* 8H-SiC (P63mc), +1.5% [0001] uniaxial strain: Vashishta (force field) volume 10.4 Å³ per atom; vs lab value: unstrained SiC (8-layer polytype, P63mc): volume = 10.34 Å³/atom (diffraction)
* KAu (Fm-3m): HSE volume 40.1 Å³ per atom